Simulation summary

crystal	symmetry	case	functional	remark	result	experiment
La2PdCu3Zn4	P-4m2	-	r²SCAN	-	width of hyperbolic range 0.00 eV; mean interband ε2 from 800 to 2500 nm 53	-
intermetallic Fe3Pt4Ag	P4/mmm, No. 123	-	r²SCAN	-	width of hyperbolic range 0.00 eV; mean interband ε2 from 800 to 2500 nm 28	-
CuCoPtS4 (copper cobalt platinum sulfide)	Imma, No. 74	p-type carriers	HSE06 + SOC	-	Seebeck coefficient at 600 K (doping 1e+18 per cm³) 698 μV/K; Seebeck coefficient at 600 K (doping 1e+19 per cm³) 501 μV/K; Seebeck coefficient at 600 K (doping 1e+20 per cm³) 311 μV/K; Seebeck coefficient at 600 K (doping 1e+21 per cm³) 153 μV/K	-
silver aluminum oxide	R-3m, No. 166	on the lattice of AgGaO2	SevenNet-0 (machine-learned potential)	-	shear modulus (Hill average) 49.17 GPa; Young's modulus (Hill average) 127.8 GPa; elastic constant C11 182.3 GPa; elastic constant C12 59.55 GPa; elastic constant C13 46.51 GPa; elastic constant C33 302.4 GPa	-
Ag2MgTiSe4 (silver magnesium titanium selenide)	I-4, No. 82	-	r²SCAN and r²SCAN+rVV10	signs depend on the cell's orientation	Pockels coefficient (r41) -7.22 pm/V; Pockels coefficient (r63) -5.96 pm/V; Pockels coefficient (r13) 1.34 pm/V; Pockels coefficient (r51) 1.27 pm/V	-
LiTlUTe3 (lithium thallium uranium telluride)	Cmcm, No. 63	-	r²SCAN+rVV10	-	nearest neighbours (Li–Te) 2.73 Å; nearest neighbours (U–Te) 3.07 Å; nearest neighbours (Tl–Te) 3.43 Å	-
Y8C2BiAs3	Amm2, No. 38	-	r²SCAN+SOC	-	volume 24.1 Å³ per atom	-
LiFe2I2Br6	P-1	-	HSE06	-	sizes of the largest moments within atomic spheres (Fe) 3.88 μB; sizes of the largest moments within atomic spheres (I) 0.16 μB; sizes of the largest moments within atomic spheres (Br) 0.14 μB	-
PdTeO4	Pbcn	-	r²SCAN	-	formation energy -0.75 eV per atom	-
TiIn2	P4/mmm	-	r²SCAN	-	mean interband ε2 from 800 to 2500 nm 22	-
Nb3Fe7CoAl	P3m1	-	r²SCAN	-	quadrupole coupling size (Al) 0.620 MHz; highest NQR line (Al) 0.186 MHz	-
intermetallic Y3PtAg2In3	P-62m, No. 189	-	r²SCAN	-	colour CIELAB (L*) 76; colour CIELAB (a*) 2; colour CIELAB (b*) 4; colour CIELAB (C*) 4	-
SrLaNi2N2 (strontium lanthanum nickel nitride)	P-4m2, No. 115	-	PBEsol	-	bulk modulus 117 GPa	-
In2SeS	P3m1, No. 156	conduction electrons	r²SCAN + SOC	The undoped crystal's own electrons and holes change the coefficient by 10 μV/K or more up to 10¹⁸ per cm³ at 900 K, and the second set's often at heavier doping and lower temperature too. Those values hang on the gap, and on giving electrons and holes the same relaxation time. r2SCAN usually makes a gap too narrow. HSE06 gives these bands a gap of 1.04 eV	highest power factor over relaxation time (300 K) 6.5 ×10¹⁰ W/(m K² s); highest power factor over relaxation time (600 K) 22 ×10¹⁰ W/(m K² s); highest power factor over relaxation time (900 K) 41 ×10¹⁰ W/(m K² s)	-
β-caesium sulfate	-	-	MS2	-	lattice constant a 8.338 Å; lattice constant b 6.253 Å; lattice constant c 10.967 Å	a = 8.239, b = 6.256, c = 10.937 Å (diffraction, on the paper's own axes)
Na2Mn2(C2O4)3·2H2O	P2_1/c, No. 14	-	HSE06	-	calculated least direct gap 4.06 eV	-
Bi2Cu5B4O14	P-1, No. 2	-	r²SCAN	-	energy above hull 28 meV/atom; cohesive energy 5.14 eV/atom; density 5.58 g/cm³; formation energy with spin-orbit coupling -1.568 eV/atom	-
intermetallic Ta3Cu	Pm-3n, No. 223	-	r²SCAN	-	shear modulus 83 GPa; Young's modulus 218 GPa	-
AgCrTe4 (silver chromium telluride)	P2/m, No. 10	-	r²SCAN+rVV10	-	net magnetic moment 0.00 μB per atom	-
PtCdF6	R-3	-	r²SCAN	-	lowest optical phonon at the zone centre (negative if imaginary) 118.7 cm⁻¹; mean electronic relative permittivity 2.831; long-wavelength refractive index (mean over directions) 1.683; birefringence (extraordinary less ordinary index) 0.043	-
intermetallic La2RhIrGa	P4/nmm, No. 129	-	r²SCAN	-	colour CIELAB (L*) 78; colour CIELAB (a*) 1; colour CIELAB (b*) 1; colour CIELAB (C*) 2	-
intermetallic Gd2Cu2Cd	P4/mbm, No. 127	-	r²SCAN	-	mean Bader basin volume (Gd) 19.1 Å³; mean Bader basin volume (Cu) 20.9 Å³; mean Bader basin volume (Cd) 27.5 Å³	-
Sr3Ga3Si2SbO14	P321	on the lattice of Ba3Ga3Si2SbO14	r²SCAN0	-	calculated band gap 6.09 eV	-
RbPaSe2 (rubidium protactinium selenide)	R-3m, No. 166	-	r²SCAN+rVV10	-	nearest neighbours (Pa–Se) 2.93 Å; nearest neighbours (Rb–Se) 3.38 Å	-
ammonium tetrafluoroaluminate	P4_2/mbc, No. 135	-	HSE06	-	electronic permittivity 2.03; refractive index 1.42; birefringence 0.015; reflectance below the gap 0.031; electronic polarisability 4.84 Å³ per formula unit	NH4AlF4 (phase not stated): refractive index = 1.4 (at 589 nm)
BaIrO5 (barium iridium oxide)	P-1, No. 2	-	r²SCAN	-	hole mass (at 35° from the normal to the ab plane) 0.63 m_e; hole mass (at 8° from the normal to the bc plane) 5.2 m_e; hole mass (at 35° from b) 22 m_e	-
Sr3(Se2O5)(SeO3)Cl2	Pnma	-	r²SCAN	-	volume 17.5 Å³ per atom	-
Mg2HfTaN4 (magnesium hafnium tantalum nitride)	P2/m, No. 10	-	r²SCAN	-	formation energy -1.46 eV per atom	-
WC-type HfS	P-6m2	-	SCAN	-	density of states within about 0.4 eV of the Fermi level 0.101 states/eV per atom	-
intermetallic Y3Pt3Al	Cmcm, No. 63	-	r²SCAN	-	electrons per atom (filled shells, Y 4d) 2.0; band centre from the Fermi level (filled shells, Y 4d) -2.64 eV; electrons per atom (filled shells, Pt 5d) 9.0; band centre from the Fermi level (filled shells, Pt 5d) -3.79 eV; electrons per atom (filled shells, Al 3p) 2.3; band centre from the Fermi level (filled shells, Al 3p) -3.33 eV	-
Ti2NiPtAl2	P-6m2	-	r²SCAN	-	bulk modulus 158 GPa	-
C2H2F3KO4S	P2_1/c, No. 14	-	r²SCAN+rVV10 shifted to the HSE06 gap	-	refractive index at 589 nm (at 35° from a) 1.45; refractive index at 589 nm (along b) 1.45; refractive index at 589 nm (at 18° from c) 1.47	-